Laboratory data

When La2Te4O11 (C2/c, 68 atoms per cell, diffraction) is measured, the cell volume V is 1070 Å³.
Researchers measured Mg2SiO4 (spinel, Fd-3m, 56 atoms per cell) and found that its cell volume V is 528 Å³.
When KH2AsO4 (I-42d, 32 atoms per cell) is measured, the cell volume V is 417 Å³.
When VSe (NiAs type, P63/mmc, Z = 2) is measured, the cell volume V is 69 Å³.